First-principles data

crystal  symmetry  case  functional  remark  formation energy [eV per atom]  measured
Ba2Cu4SnSb3  P-4m2  -  DFT-r2SCAN  -  -0.52  -
Cs2CeI4Br2  C2/m  -  r2SCAN+rVV10  -  -1.72  -
VWCuPt  Pmmm  -  DFT-PBEsol  -  -0.08  -
Sn3Ta4O13  R3  -  DFT-r2SCAN  -  -2.61  -
Ta2PtSe2S4  C2/m  -  r2SCAN+rVV10  -  -0.92  -
Hf4ZrMn5  P4/mmm  spins ferromagnetic  DFT-PBEsol  -  -0.14  -
Co3Ni4Pt  Pmmm  -  DFT-r2SCAN  -  -0.05  -
Zn2Sn2AsP3  C2  -  DFT-r2SCAN  -  -0.27  -
CsCl-type NiGa  -  -  r2SCAN0  -  -0.36  formation enthalpy = -89.7 kJ/mol, or -0.465 eV per atom (by high-temperature direct synthesis calorimetry)
Sc2MnCuC  P4/mmm  -  DFT-HSE06  not the ground state; doubtful: it includes the strain energy of another functional's geometry  -0.22  -
PdCd2In  P6_3/mmc  -  DFT-r2SCAN  -  -0.31  -
HfNb2WN4  Pmm2  -  SevenNet-0 (machine-learned potential)  -  -0.95  -
Al  Fd-3m  no spin  DFT-r2SCAN  -  0.18  -
Ag2Au5Al2  C2/m  -  DFT-r2SCAN  -  -0.21  -
HfZr2Se6  P-31m  -  BEEF-vdW  -  -1.34  -
LiTaOsGe  F-43m  -  SCAN  -  -0.48  -